DFT-HSE06 gives CrMgNi$_{4}$O$_{7}$ (space group No. 12) a Heyd–Scuseria–Ernzerhof (HSE06) bulk modulus B of 176 GPa, a HSE06 shear modulus G of 101 GPa, an elastic modulus E at the HSE06 level of 254 GPa and an E$_{max}$ of 297 GPa.
DFT-HSE06 predicts that Cd$_{2}$O$_{4}$Si (space group No. 139) has a Heyd–Scuseria–Ernzerhof (HSE06) bulk modulus B of 201 GPa, a HSE06 shear modulus G of 83 GPa and an elastic modulus E at the HSE06 level of 219 GPa. When Cd2O4Si (Fddd) is measured, the bulk modulus is 119.5 GPa (by diffraction, on a single crystal).
DFT-HSE06 gives Cu$_{3}$Ge$_{2}$O$_{12}$Os$_{2}$ (space group No. 201) a Heyd–Scuseria–Ernzerhof (HSE06) bulk modulus B of 248 GPa, a HSE06 shear modulus G of 127 GPa and an elastic modulus E at the HSE06 level of 326 GPa.
DFT-HSE06 gives AlCaO$_{4}$Y (space group No. 107) a Heyd–Scuseria–Ernzerhof (HSE06) bulk modulus B of 179 GPa, a HSE06 shear modulus G of 116 GPa and an elastic modulus E at the HSE06 level of 286 GPa.